| compound | space group | case | method | result | experimental value |
|---|---|---|---|---|---|
| Al₂La₃I₄ | P-3m1, No. 164 | - | r2SCAN | K0 18 GPa | - |
| CBr₃F₃Si | C2/m, No. 12 | - | HSE06+D3 | theoretical band gap 6.04 eV | - |
| TaCs₁₀AsS₈Cl₄ | Imm2, No. 44 | (010) facet | r2SCAN | γ_surf 0.18 J m-2 | - |
| MnC6O6N2H6S2F6 | P-1 | - | r2SCAN+U+rVV10 | electron occupation of the 2p subshell per fluorine atom 5.1; barycentre of the filled part of the F 2p band referenced to the valence band edge Ev -6.19 eV | - |
| CsCoOsP2 | I-4m2 | - | HSE06 | theoretical band gap 0.00 eV | - |
| Li2PdCl5 | Cmcm | - | r2SCAN+rVV10 | visible light transmittance of a 10 nm film 69 %; spectral width of the hyperbolic regime 1.85 eV; average imaginary part of the interband relative permittivity (800–2500 nm) 0.53 | - |
| FeCo(110) [Pm-3m]/MoSe₂(0001) [P6₃/mmc] interface | - | - | r2SCAN+rVV10 | closest atomic contact across the interface 2.44 Å; interface dipole Δ 0.36 eV | - |
| LaCu2Sb2O4S2 | I4/mmm | - | r2SCAN+rVV10 | electron occupation of the 3p subshell per sulfur atom 4.9; occupied S 3p band center relative to the Fermi level -3.43 eV | - |
| ZnAu₂Sc₂Mg₃ | P-4m2, No. 115 | neutral antisite Zn on the Au sublattice (Zn_Au) (14-fold site), 32-site supercell | r2SCAN | average outward displacement of the defect's nearest neighbors 0.005 Å; largest displacement of a host atom 0.043 Å | - |
| C₁₉H₁₄NP | P-1, No. 2 | - | r2SCAN+rVV10 | E(VB) − E(VB−1) 0.02 eV | - |
| Li5TaO5 | C2/m | - | HSE06 | theoretical minimum vertical gap between the valence and conduction bands 5.52 eV | - |
| AuSr₂LiO₄ | P4/mmm, No. 123 | - | mBJ | conduction-band effective mass 1.35 m_e | - |
| Sb₄Se₃S₃ | Pmc2₁, No. 26 | - | an optimally tuned hybrid with spin-orbit coupling | theoretical band gap 1.36 eV | Sb4Se3S3 (alloy, Pnma): band gap = 1.33 eV (nanostructure, optical absorption) |
| SnAuCa | Imm2, No. 44 | (001) facet, outermost layer half a plane of Ca, subsurface Ca and 2 Sn | r2SCAN | vacuum work function 2.59 eV | - |
| CoCs₃F₅ | I4/mcm, No. 140 | - | HSE06 | theoretical minimum vertical gap between the valence and conduction bands 5.11 eV; mass density 4.38 g/cc; decomposition energy (negative if stable) 15 meV atom⁻¹ | - |
| HfCs₂Ge₃O₉ | P6₃/m, No. 176 | - | r2SCAN | upper limit of the phonon spectrum 961 cm^-1; DOS-weighted average phonon frequency ωav 347 cm^-1; TD derived from the average phonon frequency 667 K; widest gap in the phonon density of states 218 cm^-1; zero-point energy 64.6 meV atom⁻¹; specific heat at constant volume at 298 K 0.356 J/g·K | - |